First-principles data

| compound | space group | method | static dielectric constant | measured |
|---|---|---|---|---|
| Ba2CoGe2O7 | P-421m | r2SCAN+U and HSE06 | 9 | static permittivity = 12 (in the basal plane, low-temperature THz transmission) |
| HgCdTe$_2$ | R3m | HSEsol | 14 | - |
| BaVSbO$_6$ | P-31c | r2SCAN meta-GGA | 25 | - |
| La2ZnTiO6 | R-3 | DFT (PBEsol) | 117 | La2ZnTiO6 (P21/c): static permittivity = 34 (polycrystal, 96% dense, microwave resonance at 4.25 GHz) |
| KGaSiS$_4$ | I-4 | DFT (PBEsol) | 8 | - |
| cubic NaClO$_3$ | - | r2SCAN meta-GGA | 5 | static permittivity = 5.28 |
| ZrGeO$_4$ | I-4m2 | DFT (PBEsol) | 13 | - |
| MgBeSiO$_4$ | Pnma | r2SCAN meta-GGA | 7 | - |